B32 LiZn was studied in the RPA on the volume (on r2SCAN's orbitals), where its volume in the random-phase approximation equals 14.53 Å³ per atom. In experiments on it, the volume is 15.14 Å³/atom (diffraction).